We ran r²SCAN on Y$_{4}$Mg$_{3}$Ni (P4/mmm) and found that its real part of the dielectric function at 633 nm is -2.9 and its imaginary part of the dielectric function at 633 nm is 13.

When Ta$_{4}$GaInC$_{2}$ (P$\bar{6}$m2) is calculated with r²SCAN, the phonon contribution to the basal-plane electrical resistivity at 300 K is 17.07 μΩ cm, the phonon-limited resistivity along the c axis at 300 K is 80.64 μΩ cm, the electron-phonon coupling parameter is 0.416 and the electronic mean free path ℓ at 300 K is 6.560 nm.

We ran r²SCAN+rVV10 on LaPmBr$_{5}$ (P2$_{1}$/m) and found that its electron effective mass m* is 2.40 m0.

When Sr$_{2}$Mn(OH)$_{6}$ (P2$_{1}$/c) is calculated with r²SCAN+U, the E(VB) − E(VB−1) in the spin channel of the valence-band maximum is 0.56 eV.

We ran r²SCAN on NaSc2S3 (sodium scandium sulfide) (P6_3/mmc) and found that its atomic volume is 19 Å^3/atom.

We ran r²SCAN on Cr2Ru3Ir3 (Pm) and found that its Cr-3d N(E$_{F}$) per eV per Cr atom is 0.76, its Ru-4d N(E$_{F}$) per eV per Ru atom is 0.68 and its Ir-5d N(E$_{F}$) per eV per Ir atom is 0.48.

We ran r²SCAN on TiMnAu$_{6}$ (C2/m) and found that its calculated band gap with SOC is 0.00 eV.

When the CdTe(001) surface (Pnma) (7.7 Å slab) is calculated with GGA-PBEsol (remark: doubtful: the cells may differ in a second way, such as a distortion that only some of them made, so their differences needn't come from the stated change), the conduction band minimum below the vacuum level is 4.0 eV. As measured, CdTe (F-43m) has a surface electron affinity of 4.28 eV.

When Rb$_{3}$AgO$_{3}$ (P$\bar{1}$) is calculated with r²SCAN, the m$_{e}$* (DOS) is 19 m0, the 300 K effective density of conduction-band states N$_{C}$ is 2.1e+21 cm⁻³, the energy separation between the two lowest conduction bands is 0.44 eV, the effective hole mass is 12 m0, the hole density-of-states effective mass is 14 m0 and the effective density of states in the valence band at 300 K is 1.3e+21 cm⁻³.

We ran r²SCAN on the Zn$_{3}$N$_{2}$(100) surface (Ia$\bar{3}$) (half a layer of Zn termination above half a layer of N, half a layer of N, half a layer of N, half a layer of Zn and 2 Zn) and found that its surface energy is 1.2 J m⁻².

We ran r²SCAN with hybrid band edges on a-TiO$_{2}$ deposited on 1L-WS$_{2}$ (remark: a learned potential made the glass; this method failed its lab check) and found that its hole tunneling barrier is 2.573 eV.

We ran r²SCAN+rVV10 on MgGa$_{2}$Te$_{4}$ (I$\bar{4}$2m) and found that its u$_{rms}$ of Mg along c at 298 K is 0.126 Å, its 298 K rms displacement ⟨u_⊥c²⟩^(1/2) of magnesium atoms is 0.135 Å, its u$_{rms}$ of Ga along c at 298 K is 0.128 Å, its 298 K rms displacement ⟨u_⊥c²⟩^(1/2) of gallium atoms is 0.117 Å, its u$_{rms}$ of Te along c at 298 K is 0.119 Å and its 298 K rms displacement ⟨u_⊥c²⟩^(1/2) of tellurium atoms is 0.118 Å.